Task: estimate the r2SCAN+rVV10 result for non-crystalline Hf-Sr-Ti-O (cation ratio Hf:Sr:Ti = 60:33:7) (remark: a learned potential made the glass).
Answer: phonon entropy at room temperature 2.71 k_B per atom and ZPE 62.0 meV per atom

Task: estimate the r2SCAN+rVV10 result for non-crystalline Ge-doped In₂O₃ (13 cation % Ge) (remark: a learned potential made the glass).
Answer: phonon entropy at room temperature 2.66 k_B per atom and ZPE 62.6 meV per atom

Task: estimate the PBEsol+DMFT result for SrPd₂As₂ [Fmmm].
Answer: electronic specific heat coefficient 4.650 mJ/(mol K²)
Experimentally, SrPd2As2 (I4/mmm) has a Sommerfeld coefficient of 6.45 mJ/(mol K²) (at low temperatures, from the normal-state heat capacity, on a single crystal).

Task: estimate the r2SCAN meta-GGA result for MgSc2Hf3N6 [C2/m].
Answer: E_hull 12 meV per atom, E_coh 6.76 eV atom⁻¹, total DOS at the Fermi energy 0.18 per eV per atom, γ_bare 5.2 mJ/(mol K²), theoretical density 8.93 g cm⁻³ and formation energy E_f calculated with spin–orbit coupling (SOC) -1.958 eV atom⁻¹